1. Bi4Te3Se3 [R3m], electrons: r²SCAN + SOC (remark: The undoped crystal's own electrons and holes change the coefficient by 10 μV/K or more up to 10¹⁹ per cm³ at 300 K, up to 10¹⁹ at 600 K and up to 10²⁰ at 900 K, and the second set's often at heavier doping and lower temperature too. Those values, of which some even have their sign reversed, hang on the gap, and on giving electrons and holes the same relaxation time. r2SCAN usually makes a gap too narrow. HSE06 gives these bands a gap of 0.17 eV) 300 K Seebeck coefficient when doped to 1e+19 carriers per cubic centimeter -185 μV/K, 300 K Seebeck coefficient when doped to 1e+20 carriers per cubic centimeter -50 μV/K
2. CaLaCo2 [Amm2, No. 38]: r2SCAN shear modulus G 20.1 GPa, Young's modulus of elasticity 51.1 GPa, Poisson's ratio 0.27, mass per unit volume 5.25 g/cm3, bulk modulus −V(∂P/∂V) 35.3 GPa, universal elastic anisotropy index 0.78
3. Cs2K4Zn2O5 [C2/m, No. 12]: r2SCAN energy above hull (E_hull) 0.0 meV/atom, cohesion energy 3.11 eV/atom, mass per unit volume 3.85 g/cm3
4. γ-tellurium dioxide [P2_12_12_1, No. 19], +3% [010]/[001] shear strain: HISS computed min. direct gap 5.093 eV; vs observed: unstrained TeO2 (alpha-TeO2 (paratellurite), P41212): smallest direct gap 3.79 eV (powder, diffuse reflectance spectroscopy)
5. TiNiCo2 [P4/mmm, No. 123]: SCAN (remark: doubtful: it relaxed to a cell whose proportions differ from the given one's by over 8%) electronic DOS in a window of about ±0.2 eV centered on the Fermi energy 0.371 states/eV per atom, Fermi velocity averaged over the Fermi surface 3.913 10⁵ m/s, electron spin polarization in an energy window around E_F -84.89 %, maximum local spin moment 1.387 μ_B
6. KSnSb [P63mc], at 600 K: r²SCAN+rVV10 lattice thermal conductivity 1.1 W m-1 K-1, lattice thermal conductivity κ_l in the absence of isotopic disorder 1.1 W m-1 K-1, lattice thermal conductivity of a polycrystal with 100 nm grains 0.83 W m-1 K-1, lattice thermal diffusivity 0.93 mm²/s, C_V/V 1.15 MJ/(m³ K), heat-capacity-weighted anharmonic phonon linewidth as a percentage of frequency 5.3
7. HoOs2 [P6_3/mmc, No. 194]: r2SCAN CIELAB lightness L* 83, CIELAB a* 1, b* 4, C* value in CIELAB color space 5
8. MnGa2SeS3 [P1, No. 1]: r2SCAN Pugh ratio (K/G) 1.84, v_l 4.40 km/s, shear-wave speed c_s 2.47 km/s, average sound velocity 2.75 km/s, Debye temp. 289 K, amorphous limit of the lattice thermal conductivity 0.65 W m-1 K-1